Calculated properties

Crystal, Space group, System, Method, Result, observed
Hf₂ZnAl intermetallic, Amm2, -, r²SCAN, plasma frequency ωp 4.72 eV; Fermi velocity vF (rms) 5.20 ×10⁵ m/s; interconnect figure of merit ρλ 11.9 ×10⁻¹⁶ Ω m²; minimum plasma frequency 3.66 eV; plasma frequency along the direction where it is highest 6.29 eV; resistivity–mean free path product along the best axis 7.10 ×10⁻¹⁶ Ω m², -
zinc germanate, I-42d, on the lattice of Zn2SiO4, mBJ, theoretical bandgap energy 4.12 eV, unstrained Zn2GeO4 (R-3): band gap 4.68 eV
hafnium titanium nitride HfTi₂N₂, Immm, neutral N vacancy (V_N), r²SCAN, total magnetic moment difference (cell with one vacancy minus perfect cell) 0.00 Bohr magnetons, -
Mg₇(HAsO₄)₄(AsO₄)₂, P-1, -, HSE06, theoretical Eg^dir 5.78 eV; theoretical electronic band gap Eg with SOC included 5.63 eV, -
arsenolamprite (arsenic), -, -, vdW-DF2, volume 28.1 A^3/atom, volume 22.13 Å³/atom (diffraction)
zinc silicon nitride, R-3m, -, PBEsol, low-frequency dielectric constant 42.5, -
Sr3Au2In4, C2/m, -, r²SCAN, compression modulus 46 GPa, -
yttrium zinc titanium oxide Y₂ZnTiO₆, P2₁/c, -, r²SCAN, average QTAIM atomic volume of Y 12.1 Å³; average QTAIM atomic volume of Zn 8.5 Å³; average QTAIM atomic volume of Ti 6.7 Å³; average QTAIM atomic volume of O 12.4 Å³, -
cesium tetrafluoroberyllate, P2₁/c, "F vacancy (V_F), site 4e at 0.03 0.66 0.42", r²SCAN with HSE06 band edges, "zero-phonon line for hole capture in charge state 0 7.06 eV; dFC (hole capture, initial charge state 0) 1.56 eV; average vibrational quantum for hole capture by a center of charge 0 63 meV; classical barrier for nonradiative hole capture in charge state 0 4.84 eV; PL peak position for radiative hole capture by the 0 charge state 5.50 eV; emission FWHM at 300 K for hole capture in charge state 0 0.81 eV", -
BaSeS, Cmcm, "sheet, 1 layer", rVV10, cleavage energy 0.48 J/m2, -
C₁₅H₁₃NO₅, P1, -, r²SCAN+SOC, r2SCAN band gap with spin-orbit coupling 2.30 eV, -
molybdenum chromium antimonide MoCrSb₄, Cm, -1.2% biaxial strain in the (001) plane, r²SCAN, density of electronic states g(E) within roughly 0.4 eV on either side of the Fermi level 0.386 states/eV per atom; largest on-site spin moment 3.016 Bohr magnetons; total energy per atom referenced to zero strain 3.328 meV/atom; mean in-plane stress σ∥ (positive = tensile) -2.104 GPa, -
Mn(HF₂)₂, Fddd, -, r²SCAN+U, formation energy per atom -2.22 eV per atom, -
Li₂MgGa₄ intermetallic, P6₃/mmc, (10-10) surface plane, r²SCAN, E_surf 0.76 J/m2, -
NiO, P63/mmc, -, r²SCAN, volume 9.1 A^3/atom, NiO (Fm-3m): volume 9.08 Å³/atom (diffraction)
NdZnAsO, P4/nmm, at 600 K, r²SCAN, "median group velocity vg of the heat carriers in the direction of maximum thermal conductivity 1.9 km/s; median τph (heat carriers, highest-κ direction) 3.3 ps", -